Calculated properties

## α-Hg2MoO4 (space group C2/c)
r2SCAN+D4 results
volume: 16.2 A^3/atom

## Li3La7(BO3)8 (space group P1)
r²SCAN results
volume: 11.9 A^3/atom

## HfZrSiO6 (space group C2)
PBE results
volume: 12.1 A^3/atom

## AgHgGaSe3 (space group C2)
r2SCAN+rVV10 results
volume: 25.6 A^3/atom

## α-LiAlO2, biaxially strained by +1.6% in the (11-20) plane
PBE results
volume: 8.5 A^3/atom
expt.: unstrained LiAlO2 (P41212): volume 10.52 Å³/atom (diffraction)

## zinc-blende SnGe
MACE-MPA-0 (machine-learned potential) results
volume: 28.5 A^3/atom

## ErCuH (space group R-3m)
r²SCAN results
volume: 14.7 A^3/atom

## stannite-type Cu2FeSnSe4
r²SCAN results
volume: 23.0 A^3/atom

## KTaO3 (space group Pm-3m), biaxially strained by -3.6% in the (001) plane
PET-OMAD-S (machine-learned potential) results
volume: 11.9 A^3/atom
expt.: unstrained KTaO3 (Pm-3m): volume 12.69 Å³/atom (298 K, diffraction)

## GaAlH6 (space group R-3)
r²SCAN results
volume: 8.5 A^3/atom

## TiIrGa (space group P63/mmc)
r2SCAN+rVV10 results
volume: 14.6 A^3/atom

## B1 LaP
LDA results
volume: 26.2 A^3/atom
expt.: volume 27.18 Å³/atom (diffraction)

## Cs2NiAs2 (space group P21/c)
r²SCAN results
volume: 40.2 A^3/atom

## La2YAlC (space group P4/mmm)
r²SCAN results
volume: 26.9 A^3/atom

## TaN (space group P63/mmc)
vdW-DF results
volume: 11.1 A^3/atom
expt.: volume 9.89 Å³/atom (diffraction)

## PdUO4 (space group I4/mmm), no spin
r2SCAN+rVV10 results
volume: 13.0 A^3/atom